Computed values

formula & space group & system & method & remark & result & experimental value \\
\hline
PdMnSr4O8 & #65 & - & r2SCAN+U & - & states at the Fermi level per eV per atom of its element (Sr 4d) 0.013; states at the Fermi level per eV per atom of its element (Mn 3d) 0.023; states at the Fermi level per eV per atom of its element (Pd 4d) 0.36; states at the Fermi level per eV per atom of its element (O 2p) 0.15 & - \\
MgGeN2 & #8 & - & r²SCAN & - & distance to the next valence band 0.67 eV & - \\
Al2CaSiO6 & #9 & missing silicon atom & HSE & further charges may be stable & transition level above valence band (+2/+1) 0.00 eV; transition level below conduction band (+2/+1) 6.64 eV; transition level above valence band (+1/-1) 2.02 eV; transition level below conduction band (+1/-1) 4.63 eV; transition level above valence band (-1/-3) 2.86 eV; transition level below conduction band (-1/-3) 3.79 eV & - \\
Ir3Co3Cr2 & #38 & - & r²SCAN & - & calculated band gap 0.00 eV & - \\
CuSc5 & #12 & - & r²SCAN & - & elastic constant (C44) 41.0 GPa; elastic constant (C55) 32.9 GPa; elastic constant (C66) 36.4 GPa; elastic constant (C15) -6.4 GPa; elastic constant (C25) -4.2 GPa; elastic constant (C35) 7.7 GPa & - \\
V3TaTi2C4 & #164 & - & GGA-PBEsol & - & density of states within about 0.2 eV of the Fermi level 0.534 states/eV per atom; spin polarisation near the Fermi level 6.51 %; largest spin moment on one atom 0.518 μB & - \\
Zr4TaC5 & I4/m & - & HISS & - & density of states within about 0.2 eV of the Fermi level 0.130 states/eV per atom & - \\
OsDy2B6 & #55 & - & r²SCAN & - & interband ε2 (3 eV) 14; interband ε2 (5 eV) 10 & - \\
NiV6Si & #200 & - & r2SCAN + SOC & - & orbital moments (spins along a, V) -0.005 μB; orbital moments (spins along a, Ni) 0.018 μB & - \\
B2O2S & #2 & - & r2SCAN+rVV10 & - & volume 14.0 Å³/atom & - \\
NaLi2YBi2 & P-3m1 & - & r²SCAN & - & volume 24.2 Å³/atom & - \\
TiAlLa3S7 & #173 & neutral missing lanthanum atom, La-rich & r²SCAN & - & formation energy 4.90 eV & - \\
Sc5RbSe8 & #12 & - & r2SCAN+rVV10 & - & electrons per atom (filled shells, Rb 4p) 6.0; band centre from the valence band top (filled shells, Rb 4p) -10.99 eV; electrons per atom (filled shells, Sc 3d) 1.6; electrons per atom (filled shells, Se 4p) 4.8; band centre from the valence band top (filled shells, Se 4p) -2.20 eV & - \\
AlB2-type ZrB2 & #191 & +4.5% shear strain between [11-20] and [1-100] & HSE & - & calculated band gap 0.00 eV & - \\
trigonal ZrS2(0001) grown on orthorhombic InGaN2(010) [wurtzite (10-10)] & - & - & r2SCAN+rVV10 & - & work of separation 0.58 J/m²; shortest distance across 2.60 Å; interface dipole 0.35 eV & - \\
Mg6PtZn & I4/mmm & - & r²SCAN & - & nearest neighbours (Mg–Pt) 2.76 Å; nearest neighbours (Mg–Zn) 2.76 Å; nearest neighbours (Mg–Mg) 3.02 Å & - \\
YTiCu6 & Pmm2 & - & mBEEF & doubtful: it includes the strain energy of another functional's geometry & formation energy -0.15 eV/atom & - \\
Zn2NbTiZr8Sb4 & #5 & - & r2SCAN+rVV10 & the magnetic order is undecided & largest atomic moment 0.33 μB; magnetisation 0.00 T; size of the spin polarisation at Fermi level 0.00 %; lead of parallel spins over the best other order -1 meV per magnetic atom & - \\
ScLa3O & #221 & - & r2SCAN+rVV10 & - & states at the Fermi level per eV per atom of its element (La 5d) 0.79; states at the Fermi level per eV per atom of its element (La 4f) 0.086; states at the Fermi level per eV per atom of its element (Sc 3d) 1.04; states at the Fermi level per eV per atom of its element (O 2p) 0.027 & - \\
Ca2Au5Sn & I4mm & - & r²SCAN & - & permittivity at 633 nm (ε1) -13; permittivity at 633 nm (ε2) 16 & - \\
anatase TiO2 & - & interstitial molybdenum atom & DD-RSH-CAM & - & transition level above valence band (+4/+3) 3.58 eV; transition level below conduction band (+4/+3) 1.06 eV & - \\
α-HgNa & - & at 4 GPa & GGA-PBEsol & - & lattice constant a 6.350 Å; lattice constant b 10.71 Å; lattice constant c 5.012 Å; density 8.717 g/cm³; mean distance to the nearest neighbour 3.065 Å; shortest distance from Na to its first shell of neighbours 3.070 Å & HgNa (Cmcm): a = 7.19, b = 10.79, c = 5.21 Å (diffraction, on the paper's own axes) \\
NiRaH4 & #63 & - & r²SCAN & - & interband onset 0.42 eV; sunlight absorbed by an opaque piece 74 %; daylight through a 10 nm film 53 %; width of hyperbolic range 0.00 eV; mean interband ε2 from 800 to 2500 nm 2.6 & - \\
Ta10Ge6B & #162 & - & r²SCAN & - & states at Fermi level with spin-orbit coupling 0.38 per eV per atom & - \\